{"compound": "As2 Ce1 La1 O2 Zn2", "space_group": "P4mm", "method": "r2SCAN", "energy of cohesion [eV per atom]": 4.83, "density ρ [g/cm3]": 6.56}
{"compound": "Ag2 Ru1 Zn5", "space_group": "C2/m", "system": "Cu incorporated on the Zn sublattice (CuZn) (next to 4 Ru and 8 Zn), sublattice concentration 1/20", "method": "r2SCAN", "substitution energy [eV]": -0.07}
{"compound": "Ga1 In1 Pt1 Yb1", "space_group": "Cmc2_1", "method": "r2SCAN", "shear modulus G [GPa]": 34, "E [GPa]": 91}
{"compound": "Ag5 Ni3", "space_group": "P2/m", "method": "r2SCAN", "enthalpy of formation [eV per atom]": 0.22}
{"compound": "Ag1 Al1 B4 Cd4 F28", "space_group": "P-1", "method": "HSE06", "calculated band-gap energy [eV]": 1.89}
{"compound": "Co1 In3", "space_group": "P4_2/mnm", "system": "+1.5% strain applied along the [110] axis", "method": "r2SCAN", "average Poisson strain [%]": -0.435}
{"compound": "Y2B3C2", "space_group": "Cmmm", "method": "LDA", "density ρ [g/cm3]": 4.82, "formation energy with respect to competing phases [meV atom⁻¹]": 11, "DOS(E_F) [per eV per atom]": 0.31}
{"compound": "Ga11 Zn1", "space_group": "P6/mmm", "method": "r2SCAN", "electronic density of states at the Fermi level N(E_F) [per eV per atom]": 0.36}
{"compound": "Ir1 Pd1 Ta1", "space_group": "Cmcm", "method": "r2SCAN", "unscreened free-electron (Drude) plasma energy [eV]": 3.73, "smallest principal value of unscreened ħω_p [eV]": 2.64, "energy of the lowest plasmon mode [eV]": 21.92, "solar absorptivity of the opaque material [%]": 44, "luminous transmittance of a 10 nm thick film [%]": 17, "hyperbolic spectral bandwidth Δ(ħω) [eV]": 0.00}
{"compound": "Bi1 Ga1 O6 Ru1", "space_group": "P4_2nm", "method": "r2SCAN", "B/G ratio": 1.99, "speed of longitudinal sound waves [km s⁻¹]": 6.27, "transverse wave speed c_T [km s⁻¹]": 3.44, "average acoustic velocity [km s⁻¹]": 3.84, "Debye temperature [K]": 505, "κ_L,min [W/(m K)]": 1.4}
{"compound": "Sc3GaO6", "space_group": "R3", "method": "G0W0+BSE", "binding energy of the first direct exciton [eV]": 0.705, "optical gap (lowest bright exciton) [eV]": 6.018, "energy at which optical absorption first reaches 10 per micrometre [eV]": 5.948, "R(589 nm) [%]": 12.69, "n(589 nm)": 2.107}
{"compound": "Li2WF6", "space_group": "P42/mnm", "method": "HSE06", "calculated smallest valence-to-conduction band separation at the same k-point [eV]": 2.16}
{"compound": "Cu2 Ge1 Mg1 Te4", "space_group": "Amm2", "method": "PBEsol", "enthalpy of formation [eV per atom]": -0.19}
{"compound": "InIr2O6", "space_group": "P21/m", "method": "r2SCAN", "magnitude of m_s(Ir) with SOC [μB]": 0.16}
{"compound": "Cl1 O8 Se2 Y3", "space_group": "Pnma", "method": "r2SCAN", "yttrium 4d occupation number per atom": 1.2, "band center ε_4d − E_VBM of occupied Y states [eV]": -2.51, "selenium 4p occupation number per atom": 2.1, "band center ε_4p − E_VBM of occupied Se states [eV]": -4.79, "chlorine 3p occupation number per atom": 5.5, "band center ε_3p − E_VBM of occupied Cl states [eV]": -1.73}
{"compound": "Co(C4H6N8)(N3)2", "space_group": "P-1", "method": "r²SCAN+rVV10", "bandgap pressure coefficient α_P [meV/GPa]": -53.4, "calculated derivative of the band gap with respect to ln V [eV]": 1.27, "calculated derivative of the smallest direct gap with respect to ln V [eV]": 0.91, "slope of ln(magnetic moment) vs. ln(volume)": -0.03, "B [GPa]": 23.7}
{"compound": "F4 Pd1 Zn1", "space_group": "I-4", "method": "r2SCAN", "VB1–VB2 splitting [eV]": 1.04}
{"compound": "Cr9 Ru4", "space_group": "R-3m", "method": "r2SCAN", "magnetization M [μB/atom]": 0.00}
{"compound": "Au2 Cu1 Pt3", "space_group": "P-3m1", "system": "-1.5% strain applied along the [1-100] axis", "method": "EAM (force field)", "lowest zone-centre optic mode frequency (negative when imaginary) [cm⁻¹]": 29.43}
{"compound": "zinc-blende ZnS", "space_group": "F-43m", "method": "r2SCAN", "zinc 3d occupation number per atom": 10, "band center ε_3d − E_VBM of occupied Zn states [eV]": -6.13, "sulfur 3p occupation number per atom": 5.2, "band center ε_3p − E_VBM of occupied S states [eV]": -2.62}
{"compound": "V3CrPd12", "space_group": "P4/mmm", "method": "r2SCAN", "shortest V–Pd bond length [Å]": 2.70, "closest Pd–Pd contact distance [Å]": 2.73, "shortest Cr–Pd bond length [Å]": 2.74}
{"compound": "C12H14O3", "space_group": "P-1", "method": "r²SCAN+rVV10", "m_e* (DOS) [m_e]": 6.7, "effective DOS N_c (T = 300 K) [cm^-3]": 4.3e+20, "splitting between the lowest and second-lowest conduction bands [eV]": 0.08, "m_h* [m_e]": 7.7, "hole DOS effective mass [m_e]": 8.3, "effective density of states in the valence band at 300 K [cm^-3]": 6e+20}
{"compound": "Ca3Pd12Bi", "space_group": "P4/mmm", "method": "r2SCAN", "partial DOS of Ca 3d states at E_F per eV and Ca atom": 0.13, "partial DOS of Pd 4d states at E_F per eV and Pd atom": 0.60, "partial DOS of Bi 6s states at E_F per eV and Bi atom": 0.026, "partial DOS of Bi 6p states at E_F per eV and Bi atom": 0.36}
{"compound": "Mo2 W1", "space_group": "Cmmm", "method": "r2SCAN", "DOS at the Fermi level (SOC included) [per eV per atom]": 0.48}
{"compound": "Cu11 Sr3", "space_group": "Immm", "method": "r2SCAN", "CIE L*": 82, "a*": 1, "color parameter b*": 6, "chroma (C*_ab)": 6}
{"compound": "MgCrF6", "space_group": "R-3", "system": "start: r²SCAN", "method": "G0W0 from r²SCAN", "exchange splitting of the conduction band minimum from G0W0 on top of r2SCAN [eV]": 1.36, "valence band edge spin splitting (G0W0 on r2SCAN) [eV]": 2.39}
{"compound": "Co4 Cu1 Ta1", "space_group": "F-43m", "system": "under biaxial strain of +4.5% in the (001) plane", "method": "PBEsol", "magnetization M [μB/atom]": 0.52}
{"compound": "Cu2InGaSe2S2", "space_group": "Fmm2", "system": "-2.25% uniaxial strain along [010], other dimensions held", "method": "B1WC", "calculated direct band gap [eV]": 1.101, "experimental value": "Cu2InGaSe2S2 (alloy, I-42d): band gap = 1.56 eV (nanostructure, 295 K, optical absorption)"}
{"compound": "Ni2V2O7 (nickel pyrovanadate)", "space_group": "P2_1/c", "method": "r²SCAN+U", "mean atomic volume [Å³/atom]": 11.3, "experimental value": "volume = 11.33 Å³/atom (diffraction)"}
{"compound": "orthorhombic copper germanate", "space_group": "Pmma", "method": "r²SCAN+U+rVV10", "magnetization M [μB/atom]": 0.00}
{"compound": "Bi1 S3 Y1", "space_group": "P2_1/m", "method": "HSE06", "calculated band-gap energy [eV]": 2.17}
{"compound": "Ag1 Ba2 Zn3", "space_group": "Cm", "method": "r2SCAN", "interband part of Im ε(ω) at a photon energy of 0.5 eV": 71, "interband part of Im ε(ω) at a photon energy of 0.75 eV": 54, "interband part of Im ε(ω) at a photon energy of 1 eV": 36, "interband part of Im ε(ω) at a photon energy of 1.25 eV": 22, "interband part of Im ε(ω) at a photon energy of 1.5 eV": 17, "interband part of Im ε(ω) at a photon energy of 2 eV": 18}